DFT results

compound; symmetry; system; functional; remark; result; lab value
(001)-oriented cadmium telluride surface; Pbca, orthorhombic; 8.0 Å film; r2SCAN; -; γ_surf 0.3 J/m2; -
Hf1 Ir1 Pd1 Ti1; F-43m, cubic; -; r2SCAN; -; "wavelength of the dip in reflectivity 460 nm; reflectance at the dip 26 %"; -
Cu1 Pt8; I4/mmm, tetragonal; -; SOGGA; -; density of states within about 0.2 eV of the Fermi energy 1.277 states/eV per atom; -
Ca1 Rh3 Si2; P6/mmm, hexagonal; -; r2SCAN; -; density of states within about 0.2 eV of the Fermi energy 0.277 states/eV per atom; -
C12H5Cl2F4Hg2NO2; P21; -; r2SCAN+rVV10; -; "C 2p electron count per atom (filled states) 2.7; band center ε_2p − E_VBM of occupied C states -4.54 eV; O 2p electron count per atom (filled states) 4.4; band center ε_2p − E_VBM of occupied O states -3.23 eV; Cl 3p electron count per atom (filled states) 5.6; band center ε_3p − E_VBM of occupied Cl states -1.64 eV"; -
C1 Cr2 Ni2; R-3m, rhombohedral; -; r2SCAN; -; heat of formation 0.2 eV per atom; -
YFe2; Fd-3m; -; MS-B86bl; -; magnetic moment per atom 1.3 μB per atom; saturation moment per atom 0.9333 μB
β-magnesium pyrovanadate; -; -; r2SCAN; -; "phonon free energy Fph(50 K) 76 meV/atom; phonon free energy Fph(100 K) 75 meV/atom; phonon free energy Fph(200 K) 68 meV/atom; phonon free energy Fph(298 K) 53 meV/atom; phonon free energy Fph(600 K) -26 meV/atom; phonon free energy Fph(1000 K) -185 meV/atom"; -
Y2Co4GaGe3; P-4m2; -; r2SCAN; -; "shear elastic modulus 49.8 GPa; elastic modulus 131 GPa; ν 0.31; ρ 7.37 g/cm3; bulk modulus B 115 GPa; elastic anisotropy index Aᵁ 0.35"; -
hauerite (manganese disulfide); -; at 300 K; r2SCAN; -; "ω at 50% κph accumulation (100 nm grains) 80 cm^-1; ω at 90% κph accumulation (100 nm grains) 174 cm^-1"; -
LiCuO; I4/mmm; interstitial H, in the growth that favours it most; r2SCAN with HSE06 band edges; -; E_form (EF at midgap) 1.81 eV; -
Cu2InAlO4; P-3m1; -; r2SCAN; -; "κ_lat along the a axis at 300 K from the phonon Boltzmann equation in r2SCAN 12.07 W/(m K); lattice contribution to the thermal conductivity along b at 300 K (Boltzmann transport, r2SCAN meta-GGA) 12.07 W/(m K); lattice contribution to the c-axis thermal conductivity at 300 K from Boltzmann transport theory at the r2SCAN level 21.32 W/(m K); thermal-conductivity-weighted median phonon mean free path at 300 K from r2SCAN BTE calculations 68.5 nm; direction-averaged phonon thermal conductivity of the isotopically pure crystal at 300 K from the Boltzmann transport equation with r2SCAN 15.36 W/(m K); Γ_4ph/Γ_total of heat-carrying phonons at 300 K (r2SCAN, BTE) 13.0 %"; -
Ru(0001) on Mg2SiO4(100); -; -; r2SCAN+rVV10; this method failed a lab check: a work of adhesion's change between two substrates; "ideal work of separation (W_sep) 1.06 J/m2; work of adhesion (limited to the metal's work of cohesion) 1.06 J/m2; Young's contact angle 132 deg"; -
Ga1 Pd2 Sn1 Sr1; P4/nmm, tetragonal; -; r2SCAN; -; "PDOS(EF) of strontium 4d orbitals per eV per atom of Sr 0.54; PDOS(EF) of palladium 4d orbitals per eV per atom of Pd 0.26; PDOS(EF) of gallium 4s orbitals per eV per atom of Ga 0.043; PDOS(EF) of gallium 4p orbitals per eV per atom of Ga 0.73; PDOS(EF) of tin 5s orbitals per eV per atom of Sn 0.067; PDOS(EF) of tin 5p orbitals per eV per atom of Sn 0.62"; -
K2GeF6; Fm-3m; -; PBEsol; -; electron effective mass 0.68 m_e; -
La6 O12 Sb4 Te3; Fd-3m, cubic; -; r2SCAN; -; "phonon free energy Fph(50 K) 45 meV/atom; phonon free energy Fph(100 K) 42 meV/atom; phonon free energy Fph(200 K) 25 meV/atom; phonon free energy Fph(298 K) 0.0 meV/atom; phonon free energy Fph(600 K) -118 meV/atom; phonon free energy Fph(1000 K) -332 meV/atom"; -
Lu3AlO6; Cmc21; -; r2SCAN; -; "centre wavenumber of the strongest Raman band 621 cm^-1; area % of the strongest Raman peak 9; Raman scattering efficiency S of the strongest mode 12 ×10⁻⁹ per cm per sr; differential Raman cross section per unit volume summed over all lines 130 ×10⁻⁹ per cm per sr; isotropic average of the electronic dielectric tensor 3.78"; -
Au1 B1 Nb1; P-62m, hexagonal; on the lattice of NbNiB; MS1; -; density of states within about 0.2 eV of the Fermi energy 0.458 states/eV per atom; -
Cu2 Se1 Sn1 Te3 Zn1; Cm, monoclinic; holes; HSE06 + spin-orbit coupling; -; "absolute Seebeck coefficient S(T = 900 K) at doping level N = 1e+18 cm⁻³ -43 uV/K; absolute Seebeck coefficient S(T = 900 K) at doping level N = 1e+19 cm⁻³ 170 uV/K; absolute Seebeck coefficient S(T = 900 K) at doping level N = 1e+20 cm⁻³ 214 uV/K; absolute Seebeck coefficient S(T = 900 K) at doping level N = 1e+21 cm⁻³ 97 uV/K"; -
Cr1 F4 Mg1; C2/c, monoclinic; -; HSE06; -; largest sphere-integrated Cr moment magnitude 3.12 μ_B; -
Cl8 Li2 Re1 Tl1; P-1, triclinic; -; r2SCAN+rVV10; -; "energy above the ground-state hull 69 meV/atom; cohesive energy Ec 3.32 eV per atom; ρ 3.99 g/cm3; heat of formation with spin-orbit effects included -1.293 eV per atom"; -
Hf1 Pt2 Zn1; Fm-3m, cubic; -; r2SCAN; -; "density of states at the Fermi level with spin-orbit coupling 0.44 per eV per atom; cohesive energy with SOC 5.35 eV per atom"; -
Cu7 Hf2; C2/m, monoclinic; -; r2SCAN; -; "Im ε_inter at ħω = 3 eV 13; Im ε_inter at ħω = 5 eV 6.9"; -
TlCePdSe3; P21/m; -; r2SCAN+rVV10; -; average interband ε₂ between 800 and 2500 nm 6.8; -
C_Si at the rough SiO2/Si(001) interface; -; 1.69×10¹⁴ per cm²; r2SCAN; "a lone dopant may differ; an idealized interface; this method failed its lab check"; "interface segregation energy E_seg with respect to bulk Si -0.84 eV; electron potential energy step due to the dopant, SiO2 side minus Si side -0.05 eV"; -
C21H30CuF6Sb; R3, rhombohedral; -; r2SCAN+rVV10; -; heat of formation -0.4 eV per atom; -
zinc-blende InSb; F-43m; +3.6% uniaxial strain along [110]; HISS+SOC; -; "theoretical min. direct gap 0.284 eV; elastic strain energy 10.57 meV/atom; uniaxial stress (+ tensile, − compressive) 2.685 GPa"; unstrained InSb (zincblende, F-43m): band gap 0.18 eV (298 K)
Ir(111) on Ti-ended CaTiO3(010) (orthorhombic perovskite structure); -; -; r2SCAN+rVV10; -; film–substrate separation 2.08 Å; -
Cd1 O6 Sn1 Te1; P312, trigonal; -; PBEsol; -; theoretical band gap 1.4 eV; -
Ca3 N3 V1; Cmcm, orthorhombic; -; r2SCAN; -; heat of formation -1.3 eV per atom; -
Ba1 O6 Ta1 V1; P3, trigonal; -; r2SCAN; -; compression modulus 91 GPa; -
lead fluoride sulfate; C2/c, monoclinic; chlorine atom occupying an oxygen lattice site (ClO), site 8f at 0.09 0.36 0.29, in the growth that favours it most; r2SCAN with HSE06 band edges; further charges may be stable; E_form (EF at midgap) 1.83 eV; -